Benchmark for D022 TiAl3 (I4/mmm)

Lattice thermal conductivity at 300 K
- calculated, r2SCAN meta-GGA: 40 W/(m K)
- experiment: 33.5 W/(m K) (thermal conductivity)

Shear modulus
- calculated, HSE06 hybrid DFT: 95.78 GPa
- calculated, r2SCAN+rVV10: 99 GPa
- calculated, DFT (PBE): 87.17 GPa
- calculated, CHGNet 0.3.0 (machine-learned potential): 23.06 GPa
- calculated, DFT (PBEsol): 92.12 GPa
- calculated, DFT-LDA: 97.69 GPa
- calculated, MACE-MPA-0 (machine-learned potential): 86.32 GPa
- calculated, PET-OMAD-S (machine-learned potential): 82.61 GPa
- calculated, r2SCAN meta-GGA: 97 GPa
- calculated, PET-MAD-S 1.6 (machine-learned potential): 87.22 GPa
- calculated, PET-OMat-S (machine-learned potential): 81.09 GPa
- experiment: 93 GPa (tI8, polycrystal, average of single-crystal constants)

Debye temperature
- calculated, r2SCAN meta-GGA: 697.7 K
- calculated, PET-OMAD-S (machine-learned potential): 644.2 K
- calculated, CHGNet 0.3.0 (machine-learned potential): 350 K
- calculated, PET-MAD-S 1.6 (machine-learned potential): 660.9 K
- calculated, DFT-LDA: 695.6 K
- calculated, DFT (PBEsol): 680 K
- calculated, DFT (PBE): 663.8 K
- calculated, MACE-MPA-0 (machine-learned potential): 661.5 K
- calculated, PET-OMat-S (machine-learned potential): 640.2 K
- calculated, HSE06 hybrid DFT: 693.8 K
- experiment: 681 K (single crystal, 295 K, from elastic constants, ultrasonic velocities)

Lattice constant c
- calculated, r2SCAN0: 8.573 Å
- calculated, PBE0: 8.603 Å
- calculated, DFT (PBE): 8.613 Å
- calculated, rev-vdW-DF2: 8.601 Å
- calculated, BEEF-vdW: 8.599 Å
- calculated, r2SCANh: 8.57 Å
- calculated, r2SCAN+D3: 8.508 Å
- calculated, DFT-LDA: 8.491 Å
- calculated, RPBE: 8.679 Å
- calculated, DFT (PBEsol): 8.553 Å
- calculated, BLYP: 8.743 Å
- calculated, r2SCAN meta-GGA: 8.557 Å
- calculated, AM05: 8.546 Å
- calculated, B3LYP: 8.686 Å
- experiment: 8.57 Å (D022)
- experiment: 8.596 Å (D0_22, X-ray diffraction)
- experiment: 8.594 Å (D0_22)

C11
- calculated, r2SCAN meta-GGA: 209.4 GPa
- calculated, PET-OMat-S (machine-learned potential): 181.2 GPa
- calculated, DFT-LDA: 213.6 GPa
- calculated, PET-OMAD-S (machine-learned potential): 186.5 GPa
- calculated, HSE06 hybrid DFT: 211.2 GPa
- calculated, CHGNet 0.3.0 (machine-learned potential): 98.36 GPa
- calculated, PET-MAD-S 1.6 (machine-learned potential): 179.1 GPa
- calculated, MACE-MPA-0 (machine-learned potential): 199.5 GPa
- calculated, DFT (PBE): 193.2 GPa
- calculated, DFT (PBEsol): 201.7 GPa
- experiment: 217.7 GPa (tetragonal, single crystal)

Entropy at 300 K
- calculated, DFT (PBEsol): 89.52 J/(K mol TiAl3)
- calculated, r2SCAN meta-GGA: 87 J/(K mol TiAl3)
- calculated, PET-OMAD-S (machine-learned potential): 91.24 J/(K mol TiAl3)
- experiment: 92.4 J/(mol K) (standard entropy, powder, 298.15 K, adiabatic calorimetry)